DFT results

With DFT (LDA), we obtain for alpha-Pt2Si a ρλ perpendicular to the c-axis of 16.78 10⁻¹⁶ Ω m² and a c-axis resistivity–mean free path product of 6.208 10⁻¹⁶ Ω m².
Calculations on a 2D form of GeSb2SeTe3 (R3m, rhombohedral) (2L) with rVV10 yield a cleavage energy Ecl of 0.6 J/m2.
With DFT-r2SCAN, we obtain for Cu2Pt (I4/mmm, tetragonal) a density of states within about 0.2 eV of the Fermi energy of 0.343 states/eV per atom, an average electron speed at the Fermi level of 8.450 10⁵ m/s, an unscreened plasma energy averaged over polarisation directions of 7.242 eV, a Drude plasma frequency for light polarized in the basal plane of 7.472 eV, an intraband plasma energy for polarisation parallel to the c axis of 6.760 eV and a direction-averaged ρλ of 8.188 10⁻¹⁶ Ω m².
Calculations on InMg2Ni2 (P4/mbm, tetragonal) with DFT-r2SCAN yield a net magnetic moment μ of 0.0 μ_B/atom.
With DFT-PBE, we obtain for K3Tl3Cr2Se6 (P-62m) a largest local moment of 2.72 μB, a saturation magnetic polarisation Js of 0.00 T and an energy of the lowest non-ferromagnetic order relative to the ferromagnetic state of -70 meV per magnetic atom.
With PBEsol+DMFT at 600 K, we obtain for hexagonal CoO a minimum of the magnetic-ion character at the VBM and at the CBM (DMFT, 0 if gapless or if the gap is set by a wide band) of 0.0 % and a site-averaged persistent magnetic moment μ_Co in DMFT of 2.9 μB.
Calculations on B3CN2Na (Amm2, orthorhombic) with DFT-r2SCAN yield a mean atomic volume of 11 Å³/atom.
With r²SCAN+rVV10, we obtain for BiClTe (Pnma, orthorhombic) a ρ_calc of 6.79 g cm⁻³ and an E_coh of 2.76 eV atom⁻¹.
Calculations on In5RhTb (P4/mmm, tetragonal) with DFT-PBE yield a shear modulus of 34.1 GPa and a modulus of elasticity of 88 GPa.
Calculations on KO6TaW (Cm, monoclinic) with DFT-r2SCAN yield a mean atomic volume of 13 Å³/atom.
With DFT-r2SCAN, we obtain for Suzuki-type Br8Li6Mg a net magnetic moment μ of 0.0 μ_B/atom.
Calculations on F6RbSbTl2 (P1, triclinic) with r²SCAN+rVV10 yield a net magnetic moment μ of 0.0 μ_B/atom.
With DFT-PBEsol, we obtain for OsSe2 (Pa-3, cubic) a Voigt–Reuss–Hill shear modulus of 115.3 GPa, a Young's modulus E in the Hill approximation of 285.5 GPa, a C11 of 385.6 GPa, a C12 of 79.94 GPa, a C44 of 95.31 GPa and a polycrystalline Poisson's ratio ν (Hill average) of 0.238.
With DFT-r2SCAN, we obtain for O3-NaO2Ti (remark: the magnetic order is undecided) a net magnetic moment μ of 0.0 μ_B/atom.
With PET-MAD, by classical dynamics at 300 K, we obtain for Ra2YPaO6 (I4/m) (temperature: 1600) an αL(300 K) from MD with a universal MLIP of 11.0 ppm/K.
Calculations on defect chalcopyrite CdGa2S4 with PET-OMAD-S (machine-learned potential) yield a ΔEf of -0.7 eV atom⁻¹.
Calculations on CsNaPbF6 (F-43m) with r²SCAN, of the electrons alone, at long wavelengths yield an index of refraction (n) of 1.443 and a refractive index anisotropy (Δn) of 0.000.
With DFT-r2SCAN, we obtain for Al4Os3Ru2Ti (P4/mmm, tetragonal) a ΔEf of -0.6 eV atom⁻¹.
Calculations on AsO6Sb3 (P2_1, monoclinic) with DFT-HSE06 yield a theoretical Eg (direct) of 3.21 eV.
Calculations on AgIO6Zr (P312, trigonal) with DD-r²SCANH with spin-orbit coupling yield a theoretical band gap of 3.3 eV.
With r²SCAN+rVV10, for the best-conducting or the mean polarisation, we obtain for CNScTa (P4/nmm, tetragonal) (wavelength: 633, thickness: 10) an energy of the lowest-lying plasmon mode for the most conducting or the mean polarization of 16.50 eV.
Calculations on O6RuScSr2 (P2_1/c, monoclinic) with DFT-r2SCAN yield a saturation magnetic polarisation Js of 0.00 T.
With rSCAN, we obtain for anduoite (As2Ru) a CBM effective mass of 0.73 m0.
With DFT-r2SCAN, we obtain for BiPt4Te3 (Imm2) a ρ_calc of 12.82 g cm⁻³, an energy relative to competing phases of 137 meV atom⁻¹, an E_coh of 4.20 eV atom⁻¹ and a DOS at the Fermi level of 0.42 per eV per atom.
With HSE06, of the electrons alone, at long wavelengths, we obtain for Cs2O3Pb (Cmcm, orthorhombic) a refractive index anisotropy (Δn) of 0.139 and an index of refraction (n) of 1.868.
With rev-vdW-DF2, we obtain for PtTe2 (P-3m1) a mean atomic volume of 25 Å³/atom. In experiments on it, the volume is 24.43 Å³/atom (diffraction).
With DFT-PBEsol, we obtain for rock-salt SSc (Fm-3m, cubic) (+1% isotropic strain within the (111) plane) a density of states within about 0.2 eV of the Fermi energy of 0.509 states/eV per atom, an average electron speed at the Fermi level of 7.445 10⁵ m/s, an unscreened plasma energy averaged over polarisation directions of 6.698 eV, a Drude plasma frequency for light polarized in the basal plane of 6.683 eV, an intraband plasma energy for polarisation parallel to the c axis of 6.728 eV and a direction-averaged ρλ of 8.672 10⁻¹⁶ Ω m².
Calculations on Nb3Ga (Pm-3n) (on the lattice of Mo3Ga) with r²SCAN+SOC yield a density of states within about 0.2 eV of the Fermi energy of 1.101 states/eV per atom.
With DFT-r2SCAN, we obtain for F4N2SrTh2 (I4/mmm, tetragonal) (species: H2O) an energy release (−ΔE) on reactive uptake of H2O of 2.17 eV per molecule and a first-step H2O uptake by mass of 8.2 %.
With DFT-HSE06, we obtain for N8Rb4S2 (Pmm2, orthorhombic) a theoretical band gap of 3.0 eV.
With DFT-PBE, we obtain for CsLiTe2V (I-4m2, tetragonal) a ΔEf of -0.7 eV atom⁻¹.
With DFT-r2SCAN, we obtain for ordered ZnS0.8Se0.2 (I-4m2, tetragonal) (+2.4% isotropic strain within the (001) plane) a mh* (harmonic average over directions) of 0.413 m0, an energy relative to the unstrained structure of 6.285 meV atom⁻¹ and a mean in-plane stress (negative in compression) of 2.093 GPa.